Simulation summary

HSE predicts that p-type conduction in Y<sub>4</sub>Si<sub>2</sub>O<sub>7</sub>S<sub>3</sub> (No. 141) has a thermopower at 600 K for a doping level of 1e+18 cm⁻³ of 657 μV K⁻¹, a thermopower at 600 K for a doping level of 1e+19 cm⁻³ of 459 μV K⁻¹ and a thermopower at 600 K for a doping level of 1e+20 cm⁻³ of 267 μV K⁻¹. r²SCAN gives AgPtHf (No. 129) a quadrupole asymmetry parameter for hafnium of 0.00, an Ag-site V<sub>zz</sub> of -4.08 ×10²¹ V/m² and a quadrupole asymmetry parameter for silver of 0.00. GGA-PBEsol predicts that 4H hexagonal Ag (-2% uniaxial strain along [0001]) has a mean density of states in a window of roughly ±0.2 eV centred on E<sub>F</sub> of 0.271 states/eV per atom and a ⟨v<sub>F</sub>⟩ of 13.60 10⁵ m/s. GGA-PBEsol predicts that RuV<sub>2</sub>TiN<sub>2</sub> (No. 44) has a B<sub>0</sub> of 236 GPa. r2SCAN+rVV10 gives Cs2BeVS4 (Fddd) a saturation magnetisation μ_0M_s of 0.051 T and a Fermi-level spin polarization of 100 %. r²SCAN predicts that the (017) surface of NbW2B4 (Immm) has a workfunction of 4.40 eV. r2SCAN+rVV10 predicts that RbGaN<sub>4</sub>H<sub>8</sub> (No. 85) has an atomic volume of 9.3 A^3/atom. r2SCAN+rVV10 gives C<sub>6</sub>H<sub>4</sub>N<sub>2</sub>O<sub>7</sub> (No. 4) a C 2p electron count per atom (filled states) of 2.4, a band center ε_2p − E<sub>VBM</sub> of occupied C states of -5.29 eV, a H 1s electron count per atom (filled states) of 0.4, a band center ε_1s − E<sub>VBM</sub> of occupied H states of -7.33 eV, an O 2p electron count per atom (filled states) of 4.4 and a band center ε_2p − E<sub>VBM</sub> of occupied O states of -4.16 eV. r²SCAN gives Mg<sub>4</sub>K<sub>2</sub>Cs<sub>2</sub>SbP<sub>3</sub> (No. 107) (on the lattice of Cs2K2Mg4SbAs3) a lowest q = 0 optical phonon frequency ν<sub>opt</sub> (minus sign if imaginary) of 42.94 cm⁻¹. r²SCAN gives ilmenite-type SnZnO<sub>3</sub> an ε<sub>s</sub> of 13.8. r2SCAN + SOC predicts that p-type conduction in CeSrO<sub>3</sub> (No. 62) has a thermopower at 600 K for a doping level of 1e+18 cm⁻³ of 783 μV K⁻¹, a thermopower at 600 K for a doping level of 1e+19 cm⁻³ of 584 μV K⁻¹, a thermopower at 600 K for a doping level of 1e+20 cm⁻³ of 388 μV K⁻¹ and a thermopower at 600 K for a doping level of 1e+21 cm⁻³ of 201 μV K⁻¹. r²SCAN gives LaSrLiO<sub>3</sub> (No. 62) a closest Li–O contact distance of 1.92 angstrom, a closest La–O contact distance of 2.42 angstrom and a closest Sr–O contact distance of 2.53 angstrom. r²SCAN gives SnPt<sub>4</sub>Sr<sub>2</sub>Si<sub>3</sub> (No. 115) an atomic volume of 19.4 A^3/atom. HSE gives the PbFCl-type LaSF (111) surface (terminated by La over S, from the bulk band edges) a surface ionization energy of 5.01 eV. r2SCAN and r2SCAN+rVV10 predicts that ordered SiTe<sub>1.5</sub>S<sub>0.5</sub> (No. 8) has a refractive index with the optical electric field at polar angle 0° from the z-axis and azimuthal angle 0° from the x-axis of 2.161, a refractive index for polarisation parallel to the a-axis of 2.491 and a refractive index for light polarized along the b axis of 2.787. r2SCAN+U+rVV10 gives Tl<sub>2</sub>FeSe<sub>2</sub>O<sub>6</sub> (No. 12) a b-axis electron effective mass of 0.42 m_0, an electron effective mass at 9° from the a axis of 0.77 m_0 and a m<sub>e</sub>* at 9° from the ab-plane normal of 1.7 m_0. r²SCAN gives ordered K<sub>0.875</sub>Li<sub>0.125</sub>Si (No. 205) a Bader volume averaged over K sites of 24.5 Å³, a Bader volume averaged over Li sites of 3.9 Å³ and a Bader volume averaged over Si sites of 39.0 Å³. r2SCAN and r2SCAN+rVV10 gives Ge<sub>2</sub>TeSe (No. 160) an optical permittivity ε<sub>opt</sub> of 15.7, an ε<sub>0</sub> − ε<sub>∞</sub> of 7.00, a refractive index (RI) of 3.97, a birefringence magnitude of 0.423, a reflectance in the transparent region below the gap of 0.357 and an electronic polarizability of 21.3 Å³ per formula unit. Experimentally, Ag2Sr (Imma) has a volume of 25.57 Å³/atom (diffraction). HSE predicts that Ag<sub>2</sub>Sr (No. 12) has an atomic volume of 26.5 A^3/atom. r2SCAN+rVV10 predicts that FrBCl4 (Pmn21) has an atomic volume of 30.9 A^3/atom. r²SCAN gives GaRh<sub>4</sub>Mn<sub>3</sub> (No. 139) a resistivity–mean free path product along the worst axis of 16.4 ×10⁻¹⁶ Ω m². PBE0 predicts that Sr on Hf's site next to a vacancy of O in HfO2 (Pca21) (remark: the host may rearrange around Sr_Hf–v_O(+2)) has a binding energy of the complex (positive = bound) for Sr<sub>Hf</sub><sup>0</sup> + V<sub>O</sub><sup>2+</sup> ⇌ (Sr<sub>Hf</sub>-V<sub>O</sub>)<sup>2+</sup> of 0.93 eV. r²SCAN gives BaCs<sub>4</sub>F<sub>6</sub> (No. 167) a valence-band separation E<sub>v1</sub> − E<sub>v2</sub> of 0.00 eV. r²SCAN predicts that beta-Zn<sub>3</sub>As<sub>2</sub>O<sub>6</sub> (at 600 K) has a median free path of the heat carriers of 8.6 nm, a median heat-carrier speed of 1.9 km/s and a median heat-carrier lifetime of 4.5 ps.